| formula | symmetry | case | theory | volume [Å³ per atom] | experimental value |
|---|---|---|---|---|---|
| lithium borofluoride (LiBF4) | #152 | - | r2SCAN meta-GGA | 12 | volume 12.67 Å³/atom (200 K, diffraction) |
| cubic perovskite PdEuH3 | - | - | r2SCAN meta-GGA | 11 | volume 10.98 Å³/atom (diffraction) |
| lithium thioantimonate(III) (Li3SbS3) | #160 | - | r2SCAN+rVV10 | 20 | - |
| Ta5Si4 | #191 | - | r2SCAN meta-GGA | 15 | - |
| Ta3Al5 | P4/mmm | - | PET-OMat-S (machine-learned potential) | 16 | - |
| YB7O12 | P-3 | - | r2SCAN meta-GGA | 11 | - |
| lanthanum platinum borocarbide (LaPt2B2C) | #139 | - | DFT (PBE) | 14 | - |
| dirhodium trioxide (Rh2O3) | #12 | - | r2SCAN meta-GGA | 12 | - |
| K2PdC2 | P-3m1 | - | r2SCAN+rVV10 | 23 | - |
| Cs2TlSb3O6 | C2 | - | r2SCAN+rVV10 | 22 | - |
| B2 CoAl | Pm-3m | - | DFT (PBEsol) | 11 | - |
| Rb2TlInH4 | Amm2 | - | r2SCAN meta-GGA | 24 | - |
| rubidium tantalate (RbTaO3) | #99 | - | r2SCAN meta-GGA | 16 | RbTaO3 (C2/m): volume 16.53 Å³/atom (diffraction) |
| HgCdTe2 | #156 | - | Stillinger-Weber (force field) | 34 | - |
| ReBaN3 | #160 | - | r2SCAN meta-GGA | 14 | - |
| Pt2AcRa | #141 | - | r2SCAN meta-GGA | 32 | - |
| B3SeS4 | #1 | - | HSE06+D3 | 21 | - |
| MgCdTe2 | P-4m2 | - | PET-OMAD-S (machine-learned potential) | 34 | - |
| hcp elemental cadmium | #194 | - | DFT (PBEsol) | 21 | volume 21.59 Å³/atom (diffraction) |
| rock-salt NaCl | #225 | under an applied pressure of 2 GPa | PET-OMAD-S (machine-learned potential) | 21 | NaCl (Fm-3m) at ambient pressure: volume 21.99 Å³/atom (293 K, diffraction) |
| HfRbCsF6 | #156 | - | DFT (PBE) | 20 | - |
| HgPb2O2I2 | #12 | - | r2SCAN+rVV10 | 26 | - |
| Ir3LuCe2Sb3 | #119 | - | DFT (PBE) | 24 | - |
| Cd2RaAs2 | #139 | - | r2SCAN+rVV10 | 27 | - |
| K2NiF4-type Cs2CdCl4 | I4/mmm | - | DFT (PBEsol) | 33 | volume 33.36 Å³/atom (diffraction) |
| CrNiO3 | #161 | - | r2SCAN+U | 9 | - |
| Rb2TeI6 | I4/m | - | r2SCAN+rVV10 | 43 | - |
| Al4CuTi | #139 | - | PET-OMAD-S (machine-learned potential) | 18 | - |
| Ba2SeO | P4/mmm | - | DFT (PBEsol) | 29 | - |
| TaW | P4/mmm | 3 + 3 superlattice | DFT (PBEsol) | 17 | - |
| KBaCo2O4 | I-4 | - | HSE06 hybrid DFT | 15 | - |
| Sn2MoS6 | #12 | - | rev-vdW-DF2 | 22 | - |